Calculated properties

| Formula | Space group | System | Functional | Remark | Result | experimental value |
|---|---|---|---|---|---|---|
| Al4Ir5Ge | P4/mmm | +2% axial strain along [110] at fixed cross-section | HISS | doubtful | density of states within about 0.2 eV of the Fermi energy 0.189 states/eV per atom | - |
| A7 P | R-3m | +0.5% uniaxial strain along [1-100] | rev-vdW-DF2 | - | density of states within about 0.2 eV of the Fermi energy 0.141 states/eV per atom; strain-induced change in total energy 0.138 meV atom⁻¹; uniaxial tensile stress (negative in compression) 0.566 GPa | - |
| Co3NiNb2 | R-3m | - | DFT-PBEsol | - | density of states within about 0.2 eV of the Fermi energy 1.445 states/eV per atom | - |
| Co5Zr | F-43m | - | AM05+SOC | - | density of states within about 0.2 eV of the Fermi energy 1.349 states/eV per atom; maximum atom-resolved spin moment 1.685 Bohr magnetons; largest magnitude of the atomic orbital moment μL 0.100 Bohr magnetons | - |
| A15 PdV3 | - | uniaxial strain ∥ [111]: +0.5% | r2SCAN+D3(BJ)+SOC | - | density of states within about 0.2 eV of the Fermi energy 1.487 states/eV per atom; strain-induced change in total energy 0.198 meV atom⁻¹; uniaxial tensile stress (negative in compression) 0.954 GPa | - |
| Rh4NiAl5 | P4/mmm | - | optB88-vdW | - | density of states within about 0.2 eV of the Fermi energy 0.369 states/eV per atom | - |
| Fe7Pd2 | P-31m | - | DFT (LDA) | - | density of states within about 0.2 eV of the Fermi energy 1.162 states/eV per atom; spin polarization near the Fermi level -70.75 %; maximum atom-resolved spin moment 2.649 Bohr magnetons | - |
| ScAu2Ga7 | I4/mmm | - | DFT-PBEsol | - | density of states within about 0.2 eV of the Fermi energy 0.315 states/eV per atom | - |
| U2KTe6 | Immm | uniaxial strain ∥ [001]: +0.75% | WC | - | density of states within about 0.2 eV of the Fermi energy 1.601 states/eV per atom; spin polarization near the Fermi level 92.09 %; maximum atom-resolved spin moment 1.934 Bohr magnetons | - |
| SnAuSb | P3m1 | - | DFT (LDA) | - | density of states within about 0.2 eV of the Fermi energy 0.428 states/eV per atom; Fermi-surface average of vF 11.38 10⁵ m/s | - |
| MgPd2Zn | Cmmm | - | HISS+SOC | - | density of states within about 0.2 eV of the Fermi energy 0.212 states/eV per atom; Fermi-surface average of vF 10.64 10⁵ m/s | - |
| Pt5Cu | P4/mmm | - | vdW-DF-cx | - | density of states within about 0.2 eV of the Fermi energy 1.478 states/eV per atom | - |
| NbZr4N4 | I4/m | with the lattice vectors of Ti4NbN4 | DFT-PBEsol | - | density of states within about 0.2 eV of the Fermi energy 0.343 states/eV per atom; Voigt–Reuss–Hill shear modulus 204.7 GPa; Hill-averaged Young's modulus 541.7 GPa; C11 874.7 GPa; C12 366.8 GPa; C13 238.3 GPa | - |
| RbPdF6 | - | (11-20) film, about 8 Å thick (on the ordered crystal's own axes), with Br for the outermost F | DFT-PBEsol | doubtful: the average over energy may be far from the value at the Fermi level itself, and can even change the other way | density of states within about 0.2 eV of the Fermi energy 0.685 states/eV per atom | - |
| VTl2F4 | I4/mmm | +1.6% biaxial strain in the (001) plane | DFT (LDA) | - | density of states within about 0.2 eV of the Fermi energy 0.407 states/eV per atom; spin polarization near the Fermi level 83.87 %; maximum atom-resolved spin moment 2.857 Bohr magnetons | - |
| PdFe | I41/amd | -0.5% biaxial strain parallel to (001) | OFR2 | - | density of states within about 0.2 eV of the Fermi energy 0.928 states/eV per atom; Fermi-surface average of vF 3.063 10⁵ m/s; spin polarization near the Fermi level -71.47 %; maximum atom-resolved spin moment 2.986 Bohr magnetons; strain-induced change in total energy 0.661 meV atom⁻¹; average in-plane normal stress (+ tensile, − compressive) -1.221 GPa | unstrained PdFe (CuAuI type, P4/mmm): ordered moment 2.85 μB (for Fe) |
| Mo2NiGa | F-43m | - | HSEsol | doubtful: a missing or small moment may come from starting with too little spin, or none | density of states within about 0.2 eV of the Fermi energy 0.664 states/eV per atom; Fermi-surface average of vF 3.593 10⁵ m/s | - |
| Pd8NbTi | P4/m | - | DFT (r2SCAN) | - | density of states within about 0.2 eV of the Fermi energy 0.841 states/eV per atom | - |
| MnV10 | C2/m | (001) slab, d_slab = 14.6 Å | DFT-PBEsol | - | density of states within about 0.2 eV of the Fermi energy 1.471 states/eV per atom | - |
| Ta2CoB2 | Immm | - | DFT (r2SCAN) | - | density of states within about 0.2 eV of the Fermi energy 0.518 states/eV per atom | - |
| Pt3ScGe | P4mm | - | r2SCAN+rVV10 | - | density of states within about 0.2 eV of the Fermi energy 0.361 states/eV per atom | - |
| A15 Mo3Sn | Pm-3n | -3% biaxial strain in the (001) plane | DFT (LDA) | - | density of states within about 0.2 eV of the Fermi energy 0.594 states/eV per atom | - |
| Au7Ga | Fm-3m | - | DFT (r2SCAN) | - | density of states within about 0.2 eV of the Fermi energy 0.301 states/eV per atom | - |
| delafossite CoPdO2 | - | - | rev-vdW-DF2 | - | density of states within about 0.2 eV of the Fermi energy 0.180 states/eV per atom; Fermi-surface average of vF 4.844 10⁵ m/s | - |
| ZnIr2Ti | P4/mmm | - | optB88-vdW | - | density of states within about 0.2 eV of the Fermi energy 0.135 states/eV per atom | - |
| NbFe4Pt5 | P4/mmm | (101) surface, 10.8 Å film | MGGAC | - | density of states within about 0.2 eV of the Fermi energy 0.594 states/eV per atom; spin polarization near the Fermi level -37.29 %; maximum atom-resolved spin moment 3.414 Bohr magnetons | - |
| CoV5Si2 | P-4m2 | - | DFT (r2SCAN) | - | density of states within about 0.2 eV of the Fermi energy 0.732 states/eV per atom | - |
| SnGaFe | F-43m | - | HSEsol | not the ground state; doubtful | density of states within about 0.2 eV of the Fermi energy 0.715 states/eV per atom; Fermi-surface average of vF 5.590 10⁵ m/s | - |
| Mn2SeTe | Pmmn | on the lattice of Cd2SeTe | DFT-PBEsol | - | density of states within about 0.2 eV of the Fermi energy 0.438 states/eV per atom; spin polarization near the Fermi level 1.45 %; maximum atom-resolved spin moment 4.347 Bohr magnetons | - |
| AlHfSc2N | P4/mmm | with the lattice vectors of Sc2TiAlN | MS2 | - | density of states within about 0.2 eV of the Fermi energy 0.519 states/eV per atom | - |
| L12 CrPt3 | Pm-3m | +1.5% biaxial strain in the (001) plane | BEEF-vdW | - | density of states within about 0.2 eV of the Fermi energy 1.396 states/eV per atom; Fermi-surface average of vF 2.698 10⁵ m/s; spin polarization near the Fermi level 53.60 %; maximum atom-resolved spin moment 2.939 Bohr magnetons; strain-induced change in total energy 4.995 meV atom⁻¹; average in-plane normal stress (+ tensile, − compressive) 3.331 GPa | unstrained CrPt3 (Pm-3m): ordered moment 2.88 μB (for Cr, polarized neutron diffraction) |
| MAX-phase V2CGe | - | +3.38% shear deformation between [1-100] and [11-20] | MS-PBEl | - | density of states within about 0.2 eV of the Fermi energy 0.584 states/eV per atom | - |